Simulation summary

compound & space group & system & theory & remark & heat of formation [eV atom⁻¹] & lab value \\
\hline
PWO & Cmcm & - & r2SCAN meta-GGA & - & -2.0 & PbWO4 (I41/a): formation enthalpy -1121 kJ/mol (298 K) \\
intermetallic NbCu$_{7}$ & Fm$\bar{3}$m & - & SCAN+rVV10 & - & 0.2 & - \\
K$_{5}$AsS$_{4}$Br$_{2}$ & Amm2 & - & r2SCAN+rVV10 & - & -1.3 & - \\
Ta36InSi17C18 & Cm & - & r2SCAN meta-GGA & - & -0.5 & - \\
Sr2CdO3 & Immm & - & SCAN & doubtful: it includes the strain energy of another functional's geometry & -2.4 & - \\
intermetallic Ba$_{3}$Pd$_{4}$Al$_{4}$ & Cmcm & - & r2SCAN meta-GGA & - & -0.7 & - \\
InSiTe3 & C2/m & - & r2SCAN+rVV10 & - & -0.3 & - \\
titanium tantalum carbide (TiTa$_{2}$C) & P4/nmm & - & DFT (PBEsol) & - & -0.4 & - \\
HgCdF6 & R-3 & - & r2SCAN meta-GGA & - & -1.5 & - \\
In3AlGaSb5 & Cm & - & r2SCAN meta-GGA & - & -0.2 & - \\
Cs$_{3}$Ge$_{2}$I$_{7}$ & I4/mmm & - & r2SCAN+rVV10 & - & -1.1 & - \\
SrLaAgTeS$_{2}$ & Cmcm & - & r2SCAN+rVV10 & - & -1.7 & - \\
Sr$_{2}$BeSi$_{2}$O$_{7}$ & P$\bar{4}$2$_{1}$m & - & r2SCAN meta-GGA & - & -3.2 & - \\
Sn$_{2}$AsSe & R$\bar{3}$m & - & r2SCAN+rVV10 & - & -0.2 & - \\
intermetallic Fe$_{2}$RuGa$_{3}$ & P4/mmm & - & SevenNet-l3i5 (machine-learned potential) & - & -0.1 & - \\
cobalt nickel silicide (Co$_{2}$Ni$_{3}$Si$_{10}$) & Immm & - & DFT (PBEsol) & - & -0.5 & - \\
Y$_{3}$Cu$_{2}$B$_{2}$N$_{3}$ & I4/mmm & - & r2SCAN meta-GGA & - & -1.2 & - \\
cesium neodymium samarium sulfide (Cs$_{3}$Nd$_{2}$SmS$_{6}$) & C2/m & - & r2SCAN+rVV10 & - & -2.1 & - \\
BaGe2 & P-3m1 & - & r2SCAN meta-GGA & - & -0.6 & - \\
intermetallic Fe$_{3}$Sn$_{4}$ & C2/m & - & r2SCAN meta-GGA & - & 0.1 & - \\
iridium germanide (IrGe) & Pnma & - & MACE-MPA-0 (a learned potential that was trained on PBE), at its own relaxed structure and not DFT's & - & -0.3 & formation enthalpy -66.2 kJ/mol, or -0.343 eV per atom (by direct synthesis calorimetry) \\
YInCO & P63mc & - & RPA@r2SCAN & - & -1.4 & - \\
CrRu6Ir2 & C2/m & - & r2SCAN meta-GGA & - & 0.0 & - \\
intermetallic Nb$_{3}$WMo$_{4}$ & P4/mmm & - & HSE06 hybrid DFT & - & -0.1 & - \\
barium strontium calcium nitride (BaSrCa$_{2}$N$_{8}$) & P2 & - & HSE06 hybrid DFT & - & -0.3 & - \\
delta′-niobium nitride & - & - & r2SCAN meta-GGA & - & -1.3 & NbN (phase not stated): formation enthalpy -59 kcal/mol, or -1.28 eV/atom (298 K) \\
HfZrN (23.3% Hf) & Fm$\bar{3}$m & random mixed crystal & r2SCAN meta-GGA & - & -1.9 & - \\
Yb4Ni6Al23 & C2/m & - & r2SCAN meta-GGA & - & -0.5 & - \\
Ca$_{12}$As$_{5}$N$_{2}$ & C2/m & - & r2SCAN+rVV10 & - & -1.2 & - \\
BaZrSeS2 & P4/mmm & - & r2SCAN+rVV10 & - & -2.0 & - \\
intermetallic Hf$_{2}$MoCd & P4/mmm & - & revTPSS & - & -0.1 & - \\
Ca6Tc2N6H & R-3 & - & r2SCAN meta-GGA & - & -1.0 & - \\